When iron monoboride (Cmcm, orthorhombic) (+2.4% biaxial (001) strain at constant perpendicular cell length) is calculated with PBEsol+DMFT, the largest persistent d-electron local moment in the paramagnet is 1.114 μB, the largest instantaneous d-shell magnetic moment is 1.995 μB and the ratio of the quasiparticle effective mass to the band mass is 3.017.
We ran PET-OMat-S+D3(BJ) (machine-learned potential) on GeBiTe₃ (R3̄, rhombohedral) (ε_[11̄00] = +4.5%, uniaxial) and found that its minimum optical phonon frequency ω_min at the Γ point (imaginary modes negative) is 27.07 cm^-1.
When potassium octafluorotantalate (P6₃mc, hexagonal) is calculated with r²SCAN, the powder SHG coefficient is 0.10 pm/V, the maximum second-order NLO coefficient d for co-polarized fundamental and SH waves is 0.23 pm/V and the Miller coefficient is 0.070 pm/V.
When CdTlSb (cadmium thallium antimonide) (Pnma, orthorhombic) is calculated with r²SCAN+rVV10, the 400–700 nm absorption cross section per volume of a sphere in water in the small-particle limit is 7.9 μm²/μm³ and the 700–1350 nm absorption cross section per volume of a sphere in water in the small-particle limit is 2.6 μm²/μm³.
When HfSi₃C₄ (Amm2, orthorhombic) (ordered, space group Imm2, 42% unlike pairs) is calculated with GGA-PBEsol, the 50th-percentile optical transition energy is 5.207 eV and the total-energy difference E − E(ordered Amm2) is -0.001 meV per atom.
We ran r²SCAN+U on a neutral Ti vacancy (VTi) in CaFe₃Ti₄O₁₂ (calcium iron titanium oxide) (Im3̄, cubic) (μ_Ti at the Ti-rich limit) and found that its total moment difference (final − initial) is 4 μB.
When substitutional Zr on the Sc site (ZrSc) in yttrium scandate (P6₃cm, hexagonal) is calculated with r²SCAN with HSE06 band edges, the (+/0) thermodynamic transition level above the valence band edge is 4.04 eV, the (+/0) thermodynamic transition level below the conduction band edge is 0.83 eV, the (0/−) thermodynamic transition level above the valence band edge is 4.55 eV and the (0/−) thermodynamic transition level below the conduction band edge is 0.33 eV.
We ran r²SCAN shifted to the HSE06 gap on Rb₂Mg(TeO₃)₂ (R3̄m, rhombohedral) and found that its direct absorption edge (α = 1 μm⁻¹) is 5.17 eV, its calculated onset–gap separation (E_onset − E_gap) is 0.04 eV, its direct absorption edge (α = 10 μm⁻¹) is 5.18 eV, its α at 589 nm (direct transitions only) is 0.00 per μm and its limiting efficiency of a 0.5-micrometre-thick solar cell based on the direct absorption spectrum is 0.0 %.
We ran optB88-vdW on Li2BaCaAs2 (P-3m1) and found that its bulk modulus B is 43 GPa.
We ran r²SCAN on Sc₃AlO (scandium aluminum oxide) (Cmcm, orthorhombic) and found that its plasma frequency is 3.3 eV, its root-mean-square Fermi velocity is 0.34 ×10⁶ m/s, its total density of states at EF (spin up + spin down) is 0.64 per eV per atom, its electron–phonon coupling constant λ is 0.32, its electron-phonon coupling parameter for transport is 0.39 and its phonon energy at which the cumulative transport electron-phonon coupling reaches half its total is 24 meV.
When ScTaFe₂ intermetallic (Fm3̄m, cubic) is calculated with r²SCAN, the imaginary dielectric function ε2 (interband only) at 3 eV is 25 and the imaginary dielectric function ε2 (interband only) at 5 eV is 14.
We ran r²SCAN+D3(BJ)-ATM on MgBeZn₂Te₄ (magnesium beryllium zinc telluride) (P3m1, trigonal) and found that its calculated maximum gap around the Fermi energy is 2.277 eV and its calculated gap between the highest occupied and lowest unoccupied levels is 2.277 eV.
When a neutral Bi vacancy (VBi) in Cs₂LiBi intermetallic (Cmcm, orthorhombic) (32-atom supercell, referenced to the pure elements) is calculated with GGA-PBEsol, the formation energy E_f is 2.7 eV.
We ran HSE on AuN₂Te (P1̄, triclinic) and found that its calculated E_gap is 1.5 eV.
When V₂RuPd₆ intermetallic (C2/m, monoclinic) is calculated with r²SCAN, the unscreened plasma frequency is 3.61 eV, the √⟨v_F²⟩ is 2.82 ×10⁵ m/s, the figure of merit ρ0λ is 12.1 ×10⁻¹⁶ Ω m², the minimum plasma frequency is 3.41 eV, the maximum Drude plasma frequency is 3.78 eV and the product of bulk resistivity and mean free path (ρ0λ) along the optimal axis is 11.2 ×10⁻¹⁶ Ω m².
When La₃Cu₄P₄O₂ (I4/mmm, tetragonal) is calculated with r²SCAN, the u_rms of La along c at 298 K is 0.081 Å, the square root of the mean-square displacement (MSD) of La along an axis normal to c at 298 K is 0.070 Å, the u_rms of Cu along c at 298 K is 0.104 Å, the square root of the mean-square displacement (MSD) of Cu along an axis normal to c at 298 K is 0.120 Å, the u_rms of P along c at 298 K is 0.085 Å and the square root of the mean-square displacement (MSD) of P along an axis normal to c at 298 K is 0.085 Å.
We ran r²SCAN with spin–orbit coupling on conduction-band electrons in Rb₂Sn₂O₃ (rubidium tin oxide) (R3̄m, rhombohedral) and found that its Seebeck coefficient S at room temperature and doping concentration 1e+18 cm⁻³ is -367 uV/K, its Seebeck coefficient S at room temperature and doping concentration 1e+19 cm⁻³ is -186 uV/K, its Seebeck coefficient S at room temperature and doping concentration 1e+20 cm⁻³ is -80 uV/K and its Seebeck coefficient S at room temperature and doping concentration 1e+21 cm⁻³ is -27 uV/K.
We ran r²SCAN+U on Mn2SnF8 (C2/m) (remark: has imaginary modes) and found that its frequency of the most unstable phonon mode is -47 cm^-1, its phonon cut-off frequency ν_max is 655 cm^-1 and its highest long-wavelength LO phonon frequency ωLO is 655 cm^-1.
When La5InTe8 (I-4) is calculated with r²SCAN+rVV10 and r²SCAN (remark: signs depend on the cell's orientation), the piezoelectric strain constant d14 is -12.1 pC/N, the piezoelectric strain constant d15 is -5.8 pC/N, the piezoelectric strain constant d31 is 0.6 pC/N and the piezoelectric strain constant d36 is -12.9 pC/N.
We ran the Boltzmann equation for a metal (r²SCAN, scaled by Ziman's formula, with PBEsol's spin-orbit correction) on Sc3IrAg2 (P-3m1) (spin-orbit: if heavy) and found that its phonon-limited resistivity at 77 K from the Ziman formula (r2SCAN, including any spin-orbit correction) is 5.29 uOhm cm.
We ran HSE on MgNi₃Sn₂ intermetallic (P6/mmm, hexagonal) and found that its calculated E_gap is 0.0 eV.
We ran r²SCAN on SrZnSnF6 (P312) and found that its formation energy relative to the convex hull is 151 meV per atom, its cohesive energy per atom is 4.25 eV atom⁻¹, its calculated density is 4.41 g cm⁻³ and its spin-orbit-corrected formation energy per atom is -2.932 eV atom⁻¹.
We ran r²SCAN+U on K4Ni3O6 (P1) and found that its electron DOS mass mde is 21 m_0, its effective density of states in the conduction band at room temperature is 2.4e+21 cm⁻³, its energy distance to the next-lowest conduction band with the same spin orientation is 0.10 eV, its hole eff. mass is 26 m_0, its hole density-of-states effective mass is 13 m_0 and its 300 K effective density of valence-band states NV is 1.2e+21 cm⁻³.
When Pt₂Te₂Se (R3̄m, rhombohedral) is calculated with r²SCAN+rVV10, the Se-site Vzz is -2.27 ×10²¹ V/m² and the asymmetry parameter η of the Se EFG tensor is 0.00.
We ran r²SCAN+rVV10 on Cs4CuAgAs2 (C2/m) and found that its shear modulus G is 6.7 GPa, its Young's modulus E is 18.1 GPa, its Poisson's ratio (μ) is 0.35, its calculated density is 5.11 g cm⁻³, its bulk modulus −V(∂P/∂V) is 20.3 GPa and its universal anisotropy index A^U is 6.8.
We ran GGA-PBEsol on Na₂LiWO₃F₃ (R3, rhombohedral) and found that its bulk modulus B is 50 GPa.
When ScAlTeO₆ (P3̄1c, trigonal) is calculated with r²SCAN, the O NQCC (absolute value) is 6.37 MHz and the highest NQR transition frequency for O is 1.77 MHz.
We ran r²SCAN on ScZrFe₂Si₂C (Cm, monoclinic) and found that its Fermi-level DOS projected onto Sc 3d orbitals (per eV per Sc atom) is 0.49, its Fermi-level DOS projected onto Zr 4d orbitals (per eV per Zr atom) is 0.55, its Fermi-level DOS projected onto Fe 3d orbitals (per eV per Fe atom) is 0.69, its Fermi-level DOS projected onto Si 3p orbitals (per eV per Si atom) is 0.11 and its Fermi-level DOS projected onto C 2p orbitals (per eV per C atom) is 0.069.
When Ba₂V(BO₃)₂ (C2/m, monoclinic) is calculated with r²SCAN+U, the hole band mass in a direction inclined at 4° to [100] is 4.0 m_0, the mh* (∥ b) is 11 m_0 and the hole effective mass at 4 degrees from the direction perpendicular to the ab plane is 25 m_0.
We ran HSEsol on trinickel phosphide (I4̄, tetragonal) and found that its net spin moment is 0.2 μB per atom.
We ran r²SCAN on Y2Mn3RuGe4 (P-4m2) and found that its average volume of yttrium atoms by Bader partitioning is 15.8 Å³, its average volume of manganese atoms by Bader partitioning is 13.7 Å³, its average volume of ruthenium atoms by Bader partitioning is 20.0 Å³ and its average volume of germanium atoms by Bader partitioning is 21.1 Å³.
When 2H-molybdenum diselenide (P6₃/mmc, hexagonal) is calculated with r²SCAN+rVV10 (remark: without LO-TO splitting), the ω_max(Γ) is 356 cm^-1. Experimentally, MoSe2 (bilayer, P63/mmc) has a highest zone-centre phonon of 354 cm⁻¹ (few layers, 2 layers, 4 K, near-resonant Raman).